{"formula": "Cd2 Se2 Te1 Zn1", "sg": "P3m1", "xc": "Stillinger-Weber (force field)", "modulus of rigidity (Hill average) [GPa]": 27.99, "isotropic Young's modulus in the Voigt–Reuss–Hill (VRH) scheme [GPa]": 71.62, "elastic stiffness c11 [GPa]": 91.15, "elastic stiffness c12 [GPa]": 34.52, "elastic stiffness c13 [GPa]": 33.57, "elastic stiffness c33 [GPa]": 101.7}
{"formula": "W-Rh compound WRh2", "sg": "Immm", "xc": "PET-OMat-S (machine-learned potential)", "modulus of rigidity (Hill average) [GPa]": 119.8, "isotropic Young's modulus in the Voigt–Reuss–Hill (VRH) scheme [GPa]": 311.6, "VRH Poisson's ratio": 0.300, "polycrystalline longitudinal elastic wave velocity vl [km/s]": 5.339, "S-wave velocity of the polycrystalline material [km/s]": 2.853, "θD from elastic constants [K]": 387.8}
{"formula": "Pu-Ga-Sn compound PuGaSn", "sg": "P6/mmm", "case": "1/1 SL", "xc": "PET-OMat-S (machine-learned potential)", "modulus of rigidity (Hill average) [GPa]": 17.01, "isotropic Young's modulus in the Voigt–Reuss–Hill (VRH) scheme [GPa]": 46.41, "elastic stiffness c11 [GPa]": 78.11, "elastic stiffness c12 [GPa]": 65.69, "elastic stiffness c13 [GPa]": 40.60, "elastic stiffness c33 [GPa]": 70.80}
{"formula": "Ag2 Cd1 S1 Se3 Zr1", "sg": "Amm2", "xc": "MACE-MPA-0 (machine-learned potential)", "modulus of rigidity (Hill average) [GPa]": 6.78, "isotropic Young's modulus in the Voigt–Reuss–Hill (VRH) scheme [GPa]": 18.75, "VRH Poisson's ratio": 0.383, "polycrystalline longitudinal elastic wave velocity vl [km/s]": 2.687, "S-wave velocity of the polycrystalline material [km/s]": 1.171, "θD from elastic constants [K]": 128.3}
{"formula": "Ag-Pd-Ni compound Ag2Pd2Ni", "sg": "P2/m", "xc": "r2SCAN meta-GGA", "remark": "doubtful", "modulus of rigidity (Hill average) [GPa]": 43.51, "isotropic Young's modulus in the Voigt–Reuss–Hill (VRH) scheme [GPa]": 118.5, "maximum zone-centre phonon frequency ω_max of the modelled cell [cm^-1]": 240.6, "formation energy referenced to the R-3m phases of Pd4Ni and Ag4Ni [meV atom⁻¹]": -29.42, "VRH Poisson's ratio": 0.361, "polycrystalline longitudinal elastic wave velocity vl [km/s]": 4.324}
{"formula": "Ge2 Se1 Sn2 Te3", "sg": "C2/m", "xc": "MACE-MPA-0 (machine-learned potential)", "modulus of rigidity (Hill average) [GPa]": 22.43, "isotropic Young's modulus in the Voigt–Reuss–Hill (VRH) scheme [GPa]": 56.82, "VRH Poisson's ratio": 0.266, "polycrystalline longitudinal elastic wave velocity vl [km/s]": 3.393, "S-wave velocity of the polycrystalline material [km/s]": 1.915, "θD from elastic constants [K]": 207.2}
{"formula": "vanadium iridium nickel silicide V3IrNi3Si5", "sg": "R3m", "xc": "MACE-MPA-0 (machine-learned potential)", "modulus of rigidity (Hill average) [GPa]": 35.35, "isotropic Young's modulus in the Voigt–Reuss–Hill (VRH) scheme [GPa]": 97.46, "elastic stiffness c11 [GPa]": 170.0, "elastic stiffness c12 [GPa]": 100.3, "elastic stiffness c13 [GPa]": 120.2, "elastic stiffness c33 [GPa]": 189.8}
{"formula": "Co-Ag-Al compound CoAg5Al", "sg": "I4mm", "xc": "PET-OMat-S (machine-learned potential)", "modulus of rigidity (Hill average) [GPa]": 28.02, "isotropic Young's modulus in the Voigt–Reuss–Hill (VRH) scheme [GPa]": 76.67, "elastic stiffness c11 [GPa]": 142.0, "elastic stiffness c12 [GPa]": 63.54, "elastic stiffness c13 [GPa]": 88.83, "elastic stiffness c33 [GPa]": 107.2}
{"formula": "sodium potassium bromide NaK2Br3", "sg": "I4/mmm", "xc": "PET-MAD-S 1.6 (machine-learned potential)", "modulus of rigidity (Hill average) [GPa]": 9.97, "isotropic Young's modulus in the Voigt–Reuss–Hill (VRH) scheme [GPa]": 24.96, "elastic stiffness c11 [GPa]": 29.29, "elastic stiffness c12 [GPa]": 15.32, "elastic stiffness c13 [GPa]": 5.21, "elastic stiffness c33 [GPa]": 41.21}
{"formula": "Sn2Ge5Pb", "sg": "R3m", "xc": "PET-MAD-S 1.6 (machine-learned potential)", "modulus of rigidity (Hill average) [GPa]": 23.34, "isotropic Young's modulus in the Voigt–Reuss–Hill (VRH) scheme [GPa]": 60.44, "elastic stiffness c11 [GPa]": 80.41, "elastic stiffness c12 [GPa]": 31.71, "elastic stiffness c13 [GPa]": 31.70, "elastic stiffness c33 [GPa]": 90.98}
{"formula": "Au2 Hg1 S3 Se1 Si1", "sg": "Cm", "xc": "GGA-PBEsol", "remark": "doubtful", "modulus of rigidity (Hill average) [GPa]": 7.56, "isotropic Young's modulus in the Voigt–Reuss–Hill (VRH) scheme [GPa]": 21.06, "VRH Poisson's ratio": 0.392, "polycrystalline longitudinal elastic wave velocity vl [km/s]": 2.391, "S-wave velocity of the polycrystalline material [km/s]": 1.006}
{"formula": "Cr3VCN", "sg": "Imm2", "xc": "MACE-MPA-0 (machine-learned potential)", "modulus of rigidity (Hill average) [GPa]": 81.84, "isotropic Young's modulus in the Voigt–Reuss–Hill (VRH) scheme [GPa]": 214.8, "VRH Poisson's ratio": 0.312, "polycrystalline longitudinal elastic wave velocity vl [km/s]": 6.844, "S-wave velocity of the polycrystalline material [km/s]": 3.574, "θD from elastic constants [K]": 551.4}
{"formula": "barium sulfide (BaS)", "sg": "P63/mmc", "xc": "PET-OMAD-S (machine-learned potential)", "modulus of rigidity (Hill average) [GPa]": 21.03, "isotropic Young's modulus in the Voigt–Reuss–Hill (VRH) scheme [GPa]": 54.03, "elastic stiffness c11 [GPa]": 62.33, "elastic stiffness c12 [GPa]": 34.27, "elastic stiffness c13 [GPa]": 21.92, "elastic stiffness c33 [GPa]": 97.62}
{"formula": "Ag1 Al1 Cl6 Fr1 K1", "sg": "F-43m", "xc": "PET-MAD-S 1.6 (machine-learned potential)", "modulus of rigidity (Hill average) [GPa]": 15.22, "isotropic Young's modulus in the Voigt–Reuss–Hill (VRH) scheme [GPa]": 39.40, "elastic stiffness c11 [GPa]": 54.27, "elastic stiffness c12 [GPa]": 20.84, "elastic stiffness c44 [GPa]": 14.29, "VRH Poisson's ratio": 0.295}
{"formula": "Ba2TiPdO6", "sg": "Fm-3m", "xc": "GGA-PBEsol", "modulus of rigidity (Hill average) [GPa]": 98.71, "isotropic Young's modulus in the Voigt–Reuss–Hill (VRH) scheme [GPa]": 248.5, "elastic stiffness c11 [GPa]": 300.6, "elastic stiffness c12 [GPa]": 106.9, "elastic stiffness c44 [GPa]": 99.97}
{"formula": "potassium lithium thorium oxide K2Li2ThO4", "sg": "C2/m", "xc": "MACE-MPA-0 (machine-learned potential)", "modulus of rigidity (Hill average) [GPa]": 22.93, "isotropic Young's modulus in the Voigt–Reuss–Hill (VRH) scheme [GPa]": 58.71, "VRH Poisson's ratio": 0.280, "polycrystalline longitudinal elastic wave velocity vl [km/s]": 4.128, "S-wave velocity of the polycrystalline material [km/s]": 2.280, "θD from elastic constants [K]": 298.7}
{"formula": "KLiBe2Sb2", "sg": "P-3m1", "xc": "PET-OMAD-S+D3(BJ) (machine-learned potential)", "modulus of rigidity (Hill average) [GPa]": 28.00, "isotropic Young's modulus in the Voigt–Reuss–Hill (VRH) scheme [GPa]": 69.66, "elastic stiffness c11 [GPa]": 117.0, "elastic stiffness c12 [GPa]": 28.01, "elastic stiffness c13 [GPa]": 18.40, "elastic stiffness c33 [GPa]": 64.24}
{"formula": "Ba2 Ge1 Mg2 Si1", "sg": "Pmc21", "xc": "r2SCAN meta-GGA", "modulus of rigidity (Hill average) [GPa]": 20.95, "isotropic Young's modulus in the Voigt–Reuss–Hill (VRH) scheme [GPa]": 51.73, "VRH Poisson's ratio": 0.234, "polycrystalline longitudinal elastic wave velocity vl [km/s]": 3.811, "S-wave velocity of the polycrystalline material [km/s]": 2.245}
{"formula": "lithium actinium arsenide Li3AcAs2", "sg": "C2/m", "xc": "PET-OMat-S (machine-learned potential)", "modulus of rigidity (Hill average) [GPa]": 34.84, "isotropic Young's modulus in the Voigt–Reuss–Hill (VRH) scheme [GPa]": 84.02, "VRH Poisson's ratio": 0.206, "polycrystalline longitudinal elastic wave velocity vl [km/s]": 4.196, "S-wave velocity of the polycrystalline material [km/s]": 2.553, "θD from elastic constants [K]": 306.4}
{"formula": "As1 Br1 Te1", "sg": "P21/m", "xc": "PET-OMat-S+D3(BJ) (machine-learned potential)", "modulus of rigidity (Hill average) [GPa]": 9.93, "isotropic Young's modulus in the Voigt–Reuss–Hill (VRH) scheme [GPa]": 25.77, "ΔE relative to C2/m [meV atom⁻¹]": -2.78, "VRH Poisson's ratio": 0.297}
{"formula": "Mn-Fe-Co compound Mn2Fe5Co", "sg": "P3m1", "xc": "MACE-MPA-0 (machine-learned potential)", "modulus of rigidity (Hill average) [GPa]": 85.02, "isotropic Young's modulus in the Voigt–Reuss–Hill (VRH) scheme [GPa]": 221.0, "elastic stiffness c11 [GPa]": 338.1, "elastic stiffness c12 [GPa]": 164.2, "elastic stiffness c13 [GPa]": 70.66, "elastic stiffness c33 [GPa]": 369.6}
{"formula": "Mn-Ni compound MnNi4", "sg": "I4/m", "xc": "DFT-LDA", "remark": "doubtful", "modulus of rigidity (Hill average) [GPa]": 118.6, "isotropic Young's modulus in the Voigt–Reuss–Hill (VRH) scheme [GPa]": 305.1, "elastic stiffness c11 [GPa]": 363.6, "elastic stiffness c12 [GPa]": 150.5, "elastic stiffness c13 [GPa]": 193.5, "elastic stiffness c33 [GPa]": 340.9, "measured": "MnNi4 (alloy, Fm-3m): Young's modulus = 191 GPa (nanoindentation)"}
{"formula": "rubidium palladium sulfide Rb2PdS2", "sg": "Cmc21", "xc": "PET-OMat-S (machine-learned potential)", "modulus of rigidity (Hill average) [GPa]": 11.19, "isotropic Young's modulus in the Voigt–Reuss–Hill (VRH) scheme [GPa]": 29.90, "VRH Poisson's ratio": 0.336, "polycrystalline longitudinal elastic wave velocity vl [km/s]": 3.346, "S-wave velocity of the polycrystalline material [km/s]": 1.662, "θD from elastic constants [K]": 182.9}
{"formula": "cesium nickel fluoride Cs2NiF4", "sg": "I4/mmm", "xc": "MACE-MPA-0 (machine-learned potential)", "modulus of rigidity (Hill average) [GPa]": 17.46, "isotropic Young's modulus in the Voigt–Reuss–Hill (VRH) scheme [GPa]": 45.04, "maximum zone-centre phonon frequency ω_max of the modelled cell [cm^-1]": 379.6, "VRH Poisson's ratio": 0.290, "polycrystalline longitudinal elastic wave velocity vl [km/s]": 3.496, "S-wave velocity of the polycrystalline material [km/s]": 1.902}